{"formula": "Zr₂AlC MAX phase", "case": "neutral zirconium vacancy, Zr-rich limit", "xc": "r²SCAN", "unrelaxed formation energy [eV]": 6.20}
{"formula": "2H delafossite copper aluminum dioxide", "case": "under biaxial strain of +1.6% in the (101̄0) plane", "xc": "LDA", "remark": "without LO-TO splitting", "highest zone-center phonon frequency [cm⁻¹]": 840, "experiment": "unstrained CuAlO2 (delafossite, R-3m): highest zone-centre phonon 767 cm⁻¹ (powder, Raman spectroscopy)"}
{"formula": "Ta₆InSb", "sg": "Pm3̄", "xc": "r²SCAN", "nearest neighbours (Ta–Ta) [Å]": 2.63, "nearest neighbours (Ta–Sb) [Å]": 2.95, "nearest neighbours (Ta–In) [Å]": 2.96}
{"formula": "Heusler Ni2HfAl", "sg": "Fm-3m", "xc": "r²SCAN", "unscreened plasma energy of free electrons [eV]": 4.76, "lowest plasmon [eV]": 16.41, "sunlight absorbed by an opaque piece [%]": 46, "daylight through a 10 nm film [%]": 32, "mean interband ε2 from 800 to 2500 nm": 28}
{"formula": "Hf₂V₃Pt", "sg": "R3̄m", "xc": "r²SCAN", "elastic constant (C11) [GPa]": 278, "elastic constant (C12) [GPa]": 130, "elastic constant (C13) [GPa]": 139, "elastic constant (C33) [GPa]": 332, "elastic constant (C44) [GPa]": 91.3, "elastic constant (C14) [GPa]": 9.5}
{"formula": "Hf₂ZrNiPd₃As₄", "sg": "Pm", "xc": "r2SCAN + spin-orbit coupling", "remark": "The undoped crystal's own electrons and holes change the coefficient by 10 μV/K or more up to 10²⁰ per cm³ at 300 K, up to 10²¹ at 600 K and up to 10²¹ at 900 K, and the second set's often at heavier doping and lower temperature too. Those values, of which some even have their sign reversed, hang on the overlap, and on giving electrons and holes the same relaxation time. r2SCAN can close a real gap. HSE06 gives these bands no gap", "undoped Seebeck coefficient (300 K) [μV/K]": -5, "undoped Seebeck coefficient (600 K) [μV/K]": 2, "undoped Seebeck coefficient (900 K) [μV/K]": 1}
{"formula": "BN on Mo0.75W0.25Se2", "xc": "HSE06 with r2SCAN's spin-orbit shift", "calculated lower sheet's gap [eV]": 1.78, "calculated upper sheet's gap [eV]": 5.65}
{"formula": "SrRu₄Bi₁₂", "sg": "Im3̄", "xc": "r2SCAN+rVV10", "permittivity at 633 nm (ε1)": 11, "permittivity at 633 nm (ε2)": 35}
{"formula": "ZnInGaSeS₃", "sg": "P1", "xc": "r²SCAN", "powder d [pm/V]": 17.7, "largest d with pump and harmonic polarised alike [pm/V]": 25.9, "Miller ratio [pm/V]": 0.167}
{"formula": "SrB₂Se₄", "sg": "Cc", "xc": "HSE06", "electronic permittivity": 5.17, "refractive index": 2.27, "birefringence": 0.162, "reflectance below the gap": 0.151, "electronic polarisability [Å³ per formula unit]": 22.9}
{"formula": "Y₆In₂O", "sg": "Fm3̄m", "xc": "r2SCAN+rVV10", "shear modulus [GPa]": 37, "Young's modulus [GPa]": 94}
{"formula": "NH6PO4", "sg": "I-42d", "xc": "HSE06", "calculated least direct gap [eV]": 7.64, "experiment": "optical gap 6.8 eV (approximate one-photon absorption edge)"}
{"formula": "RaSrS₂", "sg": "R3̄m", "xc": "r2SCAN+rVV10", "energy above hull [meV/atom]": 28, "cohesive energy [eV/atom]": 4.80, "density [g/cm³]": 5.02, "formation energy with spin-orbit coupling [eV/atom]": -2.362}
{"formula": "(101)-oriented La₂Rh₃Al₅ surface", "sg": "Ibam", "xc": "r²SCAN", "surface energy [J/m²]": 1.3}
{"formula": "Cs₂Zn(CO₃)₂", "sg": "R3̄m", "xc": "r2SCAN+rVV10", "formation energy [eV per atom]": -1.7}
{"formula": "Ag3TaTe2Se2", "sg": "Cmm2", "xc": "HSE06", "calculated band gap [eV]": 2.0}